Compound, Space group, Case, Method, Remark, Result, expt.
Ca4LaZn5, "P4/mmm, no. 123", -, DFT (r2SCAN), -, site-averaged La spin moment (incl. induced contributions) 0.22 μ_B, -
Sr3Mg5Zn6, "Immm, no. 71", -, DFT (r2SCAN), -, width of the hyperbolic region 0.00 eV; average interband dielectric loss factor ε″ over the 800–2500 nm band 41, -
HfMoS3Te, P3m1, -0.8% biaxial strain in the (0001) plane, PBEsol+DMFT, -, maximum dynamically screened moment of a d shell in the paramagnetic state 0.054 μ_B; largest instantaneous d-shell moment m_inst 1.776 μ_B; quasiparticle mass renormalisation 1.021, -
Cs2RbInP2, Ibam, P vacancy, r²SCAN+rVV10 with HSE06 band edges, -, FWHM at 300 K of the luminescence from hole capture by a centre of charge 0 0.26 eV, -
Ir3Sn7, "Im-3m, no. 229", -, DFT (PBEsol), -, atomic volume 21 Å³ per atom, volume 20.45 Å³/atom (diffraction)
NaLiTlF5, "C2/c, no. 15", -, DFT (r2SCAN), -, Vzz(Na) 1.70 ×10²¹ V/m²; EFG asymmetry parameter η at the Na site 0.21; absolute value of the nuclear quadrupole coupling constant of sodium 4.28 MHz; highest NQR transition frequency for Na 2.16 MHz; Vzz(Li) -0.049 ×10²¹ V/m²; EFG asymmetry parameter η at the Li site 0.82, -
inverse spinel MgGa2O4, Imma, "Mg on Ga's site, site 4a at 0 0 0", r²SCAN with HSE06 band edges, further charges may be stable, "no-phonon line energy for electron trapping by the defect in charge state 0 3.16 eV; relaxation energy E_rel (electron capture, initial charge 0) 1.20 eV; average phonon energy for electron capture in charge state 0 59 meV; Huang–Rhys factor S (lower bound, electron capture, q = 0) 20.3; classical activation energy for non-radiative electron capture by a centre of charge 0 0.80 eV; peak photon energy emitted if electron capture by the 0 charge state is radiative 1.96 eV", -
Nb3Cr2Ru, "P4/mmm, no. 123", -, DFT (r2SCAN), -, Curie point 294 K; mean-field transition temperature TMF 355 K; TCW 355 K, -